compound; symmetry; experiment; method; result
Y2ScAlN4; R-3m, no. 166; -; PET-OMat-S (machine-learned potential); "c44 105.5 GPa; Hill-averaged Poisson ratio 0.262; polycrystalline P-wave velocity 7.668 km/s; transverse wave speed cT in a polycrystalline solid 4.356 km/s; Debye temperature from elastic constants 623.9 K"
2H-AgInO2; P63/mmc; -; PET-OMAD-S (machine-learned potential); "c44 10.28 GPa; Hill-averaged Poisson ratio 0.385"
MgGeS3; R-3, no. 148; -; PET-OMAD-S (machine-learned potential); "c44 28.66 GPa; Hill-averaged Poisson ratio 0.313; polycrystalline P-wave velocity 5.886 km/s; transverse wave speed cT in a polycrystalline solid 3.070 km/s; Debye temperature from elastic constants 385.0 K"
chalcopyrite CuInTe2; -; Poisson's ratio = 0.313, longitudinal speed of sound = 3.52 km/s (at room temperature, by ultrasonic pulse-echo, on a polycrystal), transverse speed of sound = 1.85 km/s (at room temperature, by ultrasonic pulse-echo, on a polycrystal), Debye temperature = 195 K (chalcopyrite); GGA-PBEsol; "c44 28.51 GPa; Hill-averaged Poisson ratio 0.320; polycrystalline P-wave velocity 3.596 km/s; transverse wave speed cT in a polycrystalline solid 1.851 km/s; Debye temperature from elastic constants 199.4 K"
Hf2CP; P-3m1; -; SevenNet-0 (machine-learned potential); "c44 80.83 GPa; Hill-averaged Poisson ratio 0.306; polycrystalline P-wave velocity 4.917 km/s; transverse wave speed cT in a polycrystalline solid 2.600 km/s; Debye temperature from elastic constants 348.8 K"
Ta3Nb2VN6; P31m; -; PET-OMAD-S (machine-learned potential); "c44 186.8 GPa; maximum phonon frequency at Γ (simulation cell) 694.0 1/cm; ΔE_mix vs. P31m TaNbN2 and P31m TaVN2 -6.765 meV per atom"
In2PAs; P-4m2, no. 115; -; GGA-PBE; "c44 36.22 GPa; Hill-averaged Poisson ratio 0.279; polycrystalline P-wave velocity 4.255 km/s; transverse wave speed cT in a polycrystalline solid 2.354 km/s; Debye temperature from elastic constants 257.2 K"
TaMo2CN2; P-6m2; -; PET-MAD-S 1.6 (machine-learned potential); "c44 143.6 GPa; Hill-averaged Poisson ratio 0.263; polycrystalline P-wave velocity 6.774 km/s; transverse wave speed cT in a polycrystalline solid 3.840 km/s; Debye temperature from elastic constants 581.0 K"
Bi3Sb5; R3m; -; GGA-PBEsol; "c44 33.43 GPa; Hill-averaged Poisson ratio 0.254; polycrystalline P-wave velocity 3.128 km/s; transverse wave speed cT in a polycrystalline solid 1.797 km/s; Debye temperature from elastic constants 187.5 K"
cooperite (PtS); -; -; GGA-PBEsol; "c44 28.54 GPa; Hill-averaged Poisson ratio 0.395; polycrystalline P-wave velocity 4.343 km/s; transverse wave speed cT in a polycrystalline solid 1.812 km/s; Debye temperature from elastic constants 231.6 K"
Cs3CuO; P63/mmc, no. 194; -; MACE-MPA-0 (machine-learned potential); "c44 4.80 GPa; maximum phonon frequency at Γ (simulation cell) 262.2 1/cm; Hill-averaged Poisson ratio 0.266; polycrystalline P-wave velocity 2.229 km/s; transverse wave speed cT in a polycrystalline solid 1.259 km/s; Debye temperature from elastic constants 122.4 K"
fcc Ir; Fm-3m; C44 = 270 GPa (0 K), Poisson's ratio = 0.26, longitudinal speed of sound = 5285 m/s, or 5.285 km/s (polycrystal, 293 K), transverse speed of sound = 3050 m/s (fcc), Debye temperature = 420 K (calorimetric, limit T to 0 K); GGA-PBE; "c44 267.5 GPa; Hill-averaged Poisson ratio 0.237; polycrystalline P-wave velocity 5.490 km/s; transverse wave speed cT in a polycrystalline solid 3.225 km/s; Debye temperature from elastic constants 437.7 K"